[HSE06] K3CuPd2F9 [#12]: calculated bandgap energy = 3.10 eV
[r²SCAN+rVV10] ZnBr2 [I41/acd], neutral Zn vacancy, Zn-rich: formation energy without structural relaxation = 5.20 eV, ΔM_tot = 2 μB
[HSE06 with spin-orbit coupling] Bi4MgS7 [#8]: calculated bandgap energy = 0.79 eV
[r²SCAN+rVV10 with HSE06 band edges] WMoS4 [#38], Ni(W) center: no. of unpaired e⁻ (charge +1) = 1, no. of unpaired e⁻ (charge 0) = 2, no. of unpaired e⁻ (charge -1) = 1, no. of unpaired e⁻ (charge -2) = 0.00
[r²SCAN] Sc3RuAl2 [#123]: principal component of the electric field gradient at the ruthenium site = 1.80 ×10²¹ V/m², Ru quadrupolar asymmetry parameter η_Q = 0.00, absolute value of eQV_zz/h at the ruthenium nucleus = 20.0 MHz, highest Ru NQR frequency = 6.00 MHz, principal component of the electric field gradient at the aluminum site = -0.42 ×10²¹ V/m², Al quadrupolar asymmetry parameter η_Q = 0.00
[r²SCAN] Rb(O2)2 [#64]: cell volume per atom = 18.9 Å^3/atom
[r²SCAN+rVV10] Sr4SbAsO [I4mm], self-trapped electron (remark: no self-trapped carrier was found): polaron self-trapping energy = 0.00 eV
[PET-OMat-S (machine-learned potential)] VMoCu14 [#44]: E_form = 0.17 eV/atom
[r²SCAN] MoS3 [#74]: min. optical phonon freq. at Γ (imag. as negative) = -171.6 cm⁻¹
[HSE06+BSE] Na2LiInBr6 [#146]: binding energy of the first direct exciton = 1.218 eV, lowest bright exciton energy = 3.214 eV, refractive index at λ = 589 nm from the Bethe–Salpeter equation = 2.021
[r²SCAN] L12 Ni3Pt [#221], (221) face: workfunction = 4.67 eV
[HSE06] In2Si0.5Ge1.5O7 [#12], random mixed crystal: calculated bandgap energy = 4.05 eV
[PBE0] monoclinic Ga2O3: cell volume per atom = 10.5 Å^3/atom [observed: volume 10.44 Å³/atom (273 K, diffraction)]
[r²SCAN+U+rVV10] VOI2 [#71]: 3d-projected local density of states at the Fermi level per eV per vanadium atom = 0.093, 2p-projected local density of states at the Fermi level per eV per oxygen atom = 0.019, 5p-projected local density of states at the Fermi level per eV per iodine atom = 0.12
[r²SCAN+rVV10] LaYTe6 [#38]: plasma energy ħω_p = 5.87 eV, RMS Fermi velocity = 14.5 ×10⁵ m/s, product of electrical resistivity ρ and carrier mean free path λ = 21.2 ×10⁻¹⁶ Ω m², plasma frequency along the direction where it is lowest = 0.54 eV, largest principal plasma frequency = 7.26 eV, ρλ along the most favorable axis = 13.9 ×10⁻¹⁶ Ω m²
[r²SCAN+rVV10] Pu2BrCl3 [#12]: size of the spin moment per plutonium atom with spin-orbit interaction included = 5.10 μB, total spin magnetization with SOC = 11.73 μB per formula unit
[r²SCAN] RhPSe [P213] (remark: signs depend on the cell's orientation): r41 (electronic contribution) = 0.26 pm/V
[r²SCAN+rVV10 shifted to the HSE06 gap] NaLiPbSe2 [#12]: refractive index at 589 nm for light polarized along b = 2.75, index of refraction at 589 nm along a principal axis tilted 46° from a = 2.95, principal refractive index at 589 nm (axis inclined 38° to c) = 3.00
[r²SCAN+U] CaMo2O(PO4)2 [#62]: elastic modulus c44 = 19.1 GPa, elastic modulus c55 = 47.0 GPa, elastic modulus c66 = 58.1 GPa
[r²SCAN] CuTaO3 [#12], (001) face, terminated by a half layer of Cu over O, from the bulk band edges: E_vac − E_VBM = 5.48 eV
[r²SCAN] CaSiO3 [#74]: ΔE_hull = 194 meV/atom, atomization energy per atom = 6.14 eV/atom, mass per unit volume = 4.24 g/cm³ [observed: CaSiO3 (phase not stated): density 2905 kg/m³]
[r²SCAN] Sr4Cu2Fe3O8Se2 [#139]: root mean square atomic displacement (O, ∥ c, 298 K) = 0.108 Å, rms thermal displacement of O atoms normal to the c axis at 298 K = 0.094 Å, root mean square atomic displacement (Se, ∥ c, 298 K) = 0.094 Å, rms thermal displacement of Se atoms normal to the c axis at 298 K = 0.093 Å
[r²SCAN] TmAuIn [#189]: reflectance (λ = 450 nm) = 47 %, reflectance (λ = 550 nm) = 60 %, reflectance (λ = 633 nm) = 58 %, reflectance (λ = 650 nm) = 60 %
[PBEsol] Sr2HfPtO6 [#12], In(Hf) center, on 1 of 4 sublattice sites: energy of substitution = 7.21 eV
[G0W0 from r²SCAN] Li2SO4·H2O [#4], based on the r2SCAN crystal structure: calculated bandgap energy = 9.76 eV
[PBEsol] TiNb3Co4Ni2Al2 [#8]: E_form = -0.30 eV/atom
[r²SCAN] Li4PdSnO6 [#5]: ΔE_hull = 0.0 meV/atom, atomization energy per atom = 4.31 eV/atom, mass per unit volume = 5.09 g/cm³, formation energy per atom including spin-orbit coupling = -1.754 eV/atom
[r²SCAN] EuZn [#221]: reflectance (λ = 450 nm) = 48 %, reflectance (λ = 550 nm) = 46 %, reflectance (λ = 633 nm) = 51 %, reflectance (λ = 650 nm) = 53 %
[HSE06+SOC] Ge(SO3)2 [#14], n-type carriers: maximum power factor per unit relaxation time (PF/τ) at 300 K = 3.3 ×10¹⁰ W/(m K² s), maximum power factor per unit relaxation time (PF/τ) at 600 K = 9.2 ×10¹⁰ W/(m K² s), maximum power factor per unit relaxation time (PF/τ) at 900 K = 16 ×10¹⁰ W/(m K² s)
[r²SCAN] Zr3TiN [#221]: mean Bader atomic volume of zirconium = 19.5 Å^3, mean Bader atomic volume of titanium = 20.4 Å^3, mean Bader atomic volume of nitrogen = 12.5 Å^3
[r²SCAN] Hf2Ti3Ge4 [#14], (100) face (remark: on (100), O next to Hf and Ti, H to Ge and Ti): r2SCAN H2O* dissociation barrier = 0.20 eV, r²SCAN transition state energy for dissociative chemisorption of H2O = -0.995 eV
[HSE06] α-Al2O3 [#167], V(O)-C(Al) associate (remark: a lower state of C_Al–v_O(+4) may be missing; C_Al–v_O(+4) may not be converged; C_Al–v_O(+3) may not be converged; C_Al–v_O can rearrange into a lower defect): transition level (4+/3+) above E_v = 0.28 eV, transition level (4+/3+) below E_c = 7.82 eV